Calculated properties

Compound	Symmetry	Case	Theory	Remark	Result	lab value
monoclinic sodium aluminum hexafluoride	P2_1/c	-	DFT (PBE)	-	lattice constant a 5.487 Å; unit cell dimension b 5.689 Å; lattice constant c 9.612 Å; unit-cell angle β 124.68 degrees	a = 5.414 Å (monoclinic alpha phase, 295 K, P21/n setting, diffraction, on the paper's own axes)
monoclinic MoW4Ta2	Cm	-	EAM (force field)	-	lowest optical-branch frequency at the BZ center (negative for an imaginary mode) 80.67 cm-1	-
Rb3OBr	Pnma	-	HSE06 hybrid DFT	-	calculated band-gap energy 2.38 eV	-
rhombohedral GaFe8Ti3	R3m	-	r2SCAN meta-GGA	-	magnetization 1.07 T; spin polarization of the density of states at the Fermi level 0.0 %	-
hexagonal Fe2BP3O12	P6_3/m	-	r²SCAN+U	-	principal EFG component Vzz at the Fe site 0.24 ×10²¹ V/m²; (Vxx − Vyy)/Vzz at the Fe site 0.00; principal EFG component Vzz at the B site 2.37 ×10²¹ V/m²; (Vxx − Vyy)/Vzz at the B site 0.00; magnitude of CQ(B) 2.33 MHz; maximum boron nuclear quadrupole resonance (NQR) frequency 1.16 MHz	-
orthorhombic erbium manganite	Pnma	-	r²SCAN+U	-	average Bader volume per Er atom 12.2 Å^3; average Bader volume per Mn atom 7.6 Å^3; average Bader volume per O atom 11.9 Å^3	-
rhombohedral UY3Cs3Se8	R-3m	-	r²SCAN+rVV10	-	V/N 34.0 A^3/atom	-
C2/m TiO(20-1) on I-42m Cu2ZnGeS4(110)	-	-	r²SCAN+rVV10	-	shortest film–substrate distance 2.23 Å; interface dipole (ID) -2.17 eV	-
Pb4Cu(SO4)2(OH)6	P-1	-	r2SCAN meta-GGA	-	rms vibrational amplitude of lead along a single axis at T = 0 K 0.037 Å; rms vibrational amplitude of copper along a single axis at T = 0 K 0.045 Å; rms vibrational amplitude of hydrogen along a single axis at T = 0 K 0.138 Å; rms vibrational amplitude of sulfur along a single axis at T = 0 K 0.048 Å; rms vibrational amplitude of oxygen along a single axis at T = 0 K 0.068 Å	-
Li2MgGeTe4	I-4	-	r²SCAN+rVV10	-	bulk modulus B 28 GPa	-
ordered Hf0.5Zr0.5O2	Pc	vacancy–tungsten defect pair (VHf–WHf), ordered alloy	HSE06 hybrid DFT	some electrons of W_Hf–v_Hf(-7) may be the host's own; W_Hf–v_Hf(-7) may not be converged; W_Hf–v_Hf can rearrange into a lower defect; a level of W_Hf–v_Hf may be missing	metastable E(−6/−7) - E_VBM 5.30 eV; metastable E_CBM - E(−6/−7) 0.29 eV	-
monoclinic BiY3O3	C2/m	-	HSE06 hybrid DFT	-	calculated minimum vertical gap between the valence and conduction bands 1.23 eV; calculated band gap in the presence of spin-orbit coupling 0.71 eV	-
η-Hf3N2	R-3m	-	r²SCAN+rVV10	-	r2SCAN+rVV10 work of adhesion Wad with α-Al₂O₃(0001) 1.53 J/m²; excess energy of the interface with α-alumina(0001) at the r²SCAN+rVV10 level 2.67 J/m²; wetting ratio on sapphire(0001) (r2SCAN+rVV10) 0.37	-
orthorhombic antimony selenide bromide	Cmc2_1	-	PET-OMat-S+D3(BJ) (machine-learned potential)	-	V/N 29.6 A^3/atom	-
triclinic Hf2Se4Br3Cl	P1	-	PET-OMAD-S+D3(BJ) (machine-learned potential)	-	V/N 24.4 A^3/atom	-
Co82Cr6B12 metallic glass (at.%)	-	-	r2SCAN meta-GGA	a learned potential made the glass	density 8.429 g/cc; average CN 12.395; mean bond distance 2.457 Å; formation energy relative to the pure elements 0.106 eV atom⁻¹	-